Computed values

Crystal & Symmetry & System & Functional & Remark & Result & experiment \\
\hline
HgSnZn2Te4 & I-4 & - & DFT-PBEsol & - & lowest optical phonon at the zone centre (negative if imaginary) 19.02 cm⁻¹ & - \\
orthorhombic YAl3N4 & Pmm2, #25 & - & DFT-PBEsol & - & lowest optical phonon at the zone centre (negative if imaginary) 151.9 cm⁻¹; mean electronic relative permittivity 5.740; long-wavelength refractive index (mean over directions) 2.396 & - \\
tetragonal Nb2TaMo2 & I4/mmm, #139 & - & PET-OMat-S (machine-learned potential) & - & lowest optical phonon at the zone centre (negative if imaginary) 83.73 cm⁻¹ & - \\
hexagonal CSi3 & P-6m2, #187 & +2.25% (0001) biaxial strain, out-of-plane dimension fixed & DFT-PBEsol & - & lowest optical phonon at the zone centre (negative if imaginary) 81.57 cm⁻¹ & - \\
Zr2Ir & I4/mcm & +1.5% shear strain between [100] and [001] & PET-OMat-S (machine-learned potential) & - & lowest optical phonon at the zone centre (negative if imaginary) 90.43 cm⁻¹ & - \\
monoclinic NiPd5Ag2 & P2/m, #10 & - & PET-OMat-S (machine-learned potential) & - & lowest optical phonon at the zone centre (negative if imaginary) 56.01 cm⁻¹ & - \\
B2S3 & Cmc21 & +0.5% uniaxial strain along [100] & DFT-PBEsol & - & lowest optical phonon at the zone centre (negative if imaginary) 154.1 cm⁻¹; mean electronic relative permittivity 7.525; long-wavelength refractive index (mean over directions) 2.743 & - \\
SnSiO4 & F-43m & - & DFT-r2SCAN & - & lowest optical phonon at the zone centre (negative if imaginary) -115.5 cm⁻¹ & - \\
tetragonal IrCu4Al5 & P4/m, #83 & - & DFT-PBEsol & - & lowest optical phonon at the zone centre (negative if imaginary) 93.31 cm⁻¹; resistivity from phonons at 300 K (in the basal plane) 16.09 μΩ cm; resistivity from phonons at 300 K (along c) 14.64 μΩ cm; electron-phonon coupling constant λ 0.458; electrons' mean free path at 300 K 10.72 nm & - \\
tetragonal Fe2AlSi & P4/mmm, #123 & biaxially strained by -2.4% in the (100) plane & MACE-MPA-0 (machine-learned potential) & - & lowest optical phonon at the zone centre (negative if imaginary) 206.8 cm⁻¹ & - \\
CdHg2Se2Te & Cmc21 & - & PET-OMAD-S+D3(BJ) (machine-learned potential) & - & lowest optical phonon at the zone centre (negative if imaginary) 14.86 cm⁻¹ & - \\
L12 PtPd3 & Pm-3m, #221 & - & DFT-PBEsol & - & lowest optical phonon at the zone centre (negative if imaginary) 141.9 cm⁻¹; electron-phonon coupling constant λ 0.376; electrons' mean free path at 300 K 6.847 nm & - \\
tetragonal MgRh2B2 & I4/mmm, #139 & - & MACE-MPA-0 (machine-learned potential) & - & lowest optical phonon at the zone centre (negative if imaginary) 133.4 cm⁻¹ & - \\
triclinic CsGaGeSeS3 & P1, #1 & - & DFT-PBEsol & - & lowest optical phonon at the zone centre (negative if imaginary) 40.64 cm⁻¹; mean electronic relative permittivity 5.872; long-wavelength refractive index (mean over directions) 2.423 & - \\
InS & Pnnm & -1% biaxial strain in the (100) plane & DFT-r2SCAN & - & lowest optical phonon at the zone centre (negative if imaginary) 39.69 cm⁻¹; mean electronic relative permittivity 7.687; long-wavelength refractive index (mean over directions) 2.773 & - \\
tetragonal AgHg2AlO4 & I-42m, #121 & - & DFT-r2SCAN & - & lowest optical phonon at the zone centre (negative if imaginary) -35.02 cm⁻¹ & - \\
tetragonal TiAuGa2 & P4/mmm, #123 & at the lattice parameters of TiAuAl2 & DFT-r2SCAN & - & lowest optical phonon at the zone centre (negative if imaginary) 88.24 cm⁻¹ & - \\
R-Nb2O5 & C2/m & -2% uniaxial strain along [001] & DFT-r2SCAN & - & lowest optical phonon at the zone centre (negative if imaginary) 116.2 cm⁻¹; mean electronic relative permittivity 4.954; long-wavelength refractive index (mean over directions) 2.226 & unstrained Nb2O5 (B, C2/c): refractive index = 2.64 (at 632.8 nm) \\
Rh4Bi4Se3S & R3 & -0.8% uniaxial strain along [11-20] & PET-OMAD-S (machine-learned potential) & - & lowest optical phonon at the zone centre (negative if imaginary) 73.31 cm⁻¹ & - \\
orthorhombic Rb2PdSe2 & Immm, #71 & - & DFT-r2SCAN & - & lowest optical phonon at the zone centre (negative if imaginary) 53.80 cm⁻¹; mean lattice thermal conductivity at 300 K 2.183 W/(m K); mean lattice thermal conductivity at 300 K with a single isotope of each element 2.209 W/(m K) & - \\
Cs2CdZrO4 & I-4 & - & DFT-HSE06 & - & lowest optical phonon at the zone centre (negative if imaginary) 49.06 cm⁻¹ & - \\
monoclinic Zn2Sn2As3Sb & C2, #5 & biaxially strained by -0.8% in the (001) plane & PET-MAD-S 1.6 (machine-learned potential) & - & lowest optical phonon at the zone centre (negative if imaginary) 65.22 cm⁻¹ & - \\
cubic AgSn2 & Fm-3m, #225 & +1.6% (111) biaxial strain, out-of-plane dimension fixed & DFT-r2SCAN & - & lowest optical phonon at the zone centre (negative if imaginary) 72.81 cm⁻¹ & - \\
hexagonal NbTe2 & P63/mmc, #194 & - & HSE06+D3(BJ) & - & lowest optical phonon at the zone centre (negative if imaginary) 26.72 cm⁻¹ & - \\
Ba2Sn3O8 & C2/m & - & r2SCAN+D3(BJ)-ATM & - & lowest optical phonon at the zone centre (negative if imaginary) 93.44 cm⁻¹; mean electronic relative permittivity 3.532; long-wavelength refractive index (mean over directions) 1.879 & - \\
argutite (GeO2) & - & ε_[110] = -1%, uniaxial & r2SCAN+D3(BJ) & - & lowest optical phonon at the zone centre (negative if imaginary) 162.1 cm⁻¹; mean electronic relative permittivity 3.970; long-wavelength refractive index (mean over directions) 1.992 & unstrained GeO2 (P42/mnm): electronic permittivity = 4.1 (in the basal plane); unstrained GeO2 (tetragonal, rutile, P42/mnm): refractive index = 2.05 \\
rhombohedral InGa4PAs4 & R3m, #160 & under 1 GPa & DFT-HSE06 & - & lowest optical phonon at the zone centre (negative if imaginary) 40.67 cm⁻¹ & - \\
monoclinic HgBi2F8 & C2/m, #12 & - & WC & doubtful: it relaxed to a cell whose proportions differ from the given one's by over 8% & lowest optical phonon at the zone centre (negative if imaginary) 28.69 cm⁻¹ & - \\
monoclinic InGaSe2I2 & Cm, #8 & - & HSE06+D3(BJ) & - & lowest optical phonon at the zone centre (negative if imaginary) 32.94 cm⁻¹ & - \\
BaSrHf2O6 & R3 & - & DFT-PBEsol & - & lowest optical phonon at the zone centre (negative if imaginary) 102.3 cm⁻¹; mean electronic relative permittivity 4.061; long-wavelength refractive index (mean over directions) 2.015; birefringence (extraordinary less ordinary index) -0.085 & - \\
MgCl2 & - & two-dimensional (2D) nanosheet, -0.5% in-plane biaxial strain & WC & - & lowest optical phonon at the zone centre (negative if imaginary) 157.2 cm⁻¹ & - \\
rhombohedral Cs3Rb2LiSb2 & R-3m, #166 & - & DFT-r2SCAN & - & lowest optical phonon at the zone centre (negative if imaginary) 30.16 cm⁻¹; mean electronic relative permittivity 5.830; long-wavelength refractive index (mean over directions) 2.414 & - \\